Y-Cu-Sn compound Y4CuSn8 (No. 25), Hf replacing Y (site 3 of 4), 1 of 8 replaced by r2SCAN -> a-axis lattice constant 4.308 Å, unit-cell edge length b 4.347 Å, lattice parameter c 17.24 Å, average distance from the dopant site to its 10 nearest neighbors 3.190 Å, volumetric strain based on volume per atom -1.836 %
InGeI3 (No. 63) by HSE06 -> a-axis lattice constant 4.391 Å, unit-cell edge length b 14.86 Å, lattice parameter c 11.40 Å, density 5.072 g/cm³, average nearest-neighbor distance 3.090 Å, shortest interatomic distance d_min 3.005 Å
GaAlAsSb (No. 156), -3.6% (0001) biaxial strain by r2SCAN -> a-axis lattice constant 4.013 Å, lattice parameter c 6.987 Å, density 4.999 g/cm³, average nearest-neighbor distance 2.476 Å, minimum first-shell distance around Sb 2.549 Å, longest Sb–neighbour distance in the first coordination sphere 2.672 Å
silver molybdenum oxide (Ag2Mo2O7) (No. 2) by r2SCAN+D4 -> a-axis lattice constant 6.071 Å, unit-cell edge length b 7.441 Å, lattice parameter c 7.644 Å, interaxial angle alpha 111.59 degrees, ∠(a, c) 92.20 degrees, γ 113.83 degrees; vs expt.: a = 6.091, b = 7.459, c = 7.667 Å (single crystal, 150 K, single-crystal XRD, on the paper's own axes)